Calculated properties

Crystal & Symmetry & Case & Functional & Remark & Calculated E_g [eV] & measured \\
\hline
orthorhombic ScB2C & Pbam & - & r2SCAN meta-GGA & - & 0.00 & - \\
rhombohedral PtIr3 & R-3m & - & HSE06 hybrid DFT & - & 0.00 & - \\
zircon-type ZrSiO4 & - & +4.5% (110) biaxial strain, out-of-plane dimension fixed & GGA-PBEsol & - & 4.18 & unstrained ZrSiO4 (I41/amd): band gap 7.1 eV (estimate from synchrotron-excited luminescence spectra) \\
orthorhombic Hf2CaF11 & Ibam & - & HSE06 hybrid DFT & - & 0.00 & - \\
orthorhombic NiTm2BaO5 & Immm & - & HSE06 hybrid DFT & 4f levels left out & 3.69 & - \\
trigonal Bi2Y3As & P-3m1 & - & HSE06 hybrid DFT & - & 0.00 & - \\
hexagonal PdBaO3 & P6_3mc & - & HSE06 hybrid DFT & - & 3.30 & - \\
tetragonal Np2BaRb2O7 & I4/mmm & - & r2SCAN+U & - & 1.29 & - \\